- PtSbTe (P213): r2SCAN+rVV10 volume per atom 23.7 Å3/atom
- CaPd2Ga (No. 225): PBEsol volume per atom 16.9 Å3/atom
- Sc7Pt3 (P63mc): r2SCAN volume per atom 21.6 Å3/atom
- Li2Fe5O8 (No. 1): r2SCAN+U volume per atom 12.3 Å3/atom
- Pb3O2(TeO3) (No. 36): PBE volume per atom 23.2 Å3/atom
- CuPt-ordered InAlP2 (R3m): TPSS volume per atom 23.3 Å3/atom
- Zr2FeCoSb2 (No. 115): PBE volume per atom 19.2 Å3/atom
- CoAgAl3 (P3m1): MACE-MPA-0 (machine-learned potential) volume per atom 15.5 Å3/atom
- BaAlGeH (No. 156): PBE volume per atom 21.8 Å3/atom; vs lab value: volume = 21.32 Å³/atom (300 K, diffraction)
- Mg2MnO4 (No. 65): r2SCAN+U volume per atom 10.3 Å3/atom
- ZrVSi (P4/nmm): r2SCAN volume per atom 16.3 Å3/atom; vs lab value: volume = 16.41 Å³/atom (diffraction)
- SrCaPd4P4 (No. 65): PBEsol volume per atom 16.7 Å3/atom
- pentavanadium trisilicide (No. 193): r2SCAN volume per atom 13.1 Å3/atom; vs lab value: V5Si3 (I4/mcm): volume = 13.21 Å³/atom (diffraction)
- Y2CoAg (Fm-3m): PBE volume per atom 21.5 Å3/atom
- CsMnAuTe2 (No. 67): r2SCAN+rVV10 volume per atom 33.5 Å3/atom
- CaAl2Ga2 (No. 164): PBEsol volume per atom 21.9 Å3/atom; vs lab value: CaAl2Ga2 (I4/mmm): volume = 20.16 Å³/atom (diffraction)
- RbAgZnTe2 (No. 14): r2SCAN+rVV10 volume per atom 29.7 Å3/atom
- CuCo3O4 (C2/m): r2SCAN+U volume per atom 9.7 Å3/atom
- TiVCl4 (P2/m): r2SCAN+U+rVV10 volume per atom 22.2 Å3/atom
- LuTaN2 (No. 160): r2SCAN volume per atom 11.7 Å3/atom
- KB2F7 (No. 1): r2SCAN+rVV10 volume per atom 12.9 Å3/atom
- ScBr2O4(ClO2) (C2): r2SCAN volume per atom 18.0 Å3/atom
- rubidium strontium fluoride (No. 62): r2SCAN volume per atom 18.8 Å3/atom
- Ta4MoOs3 (No. 229): PBE volume per atom 16.3 Å3/atom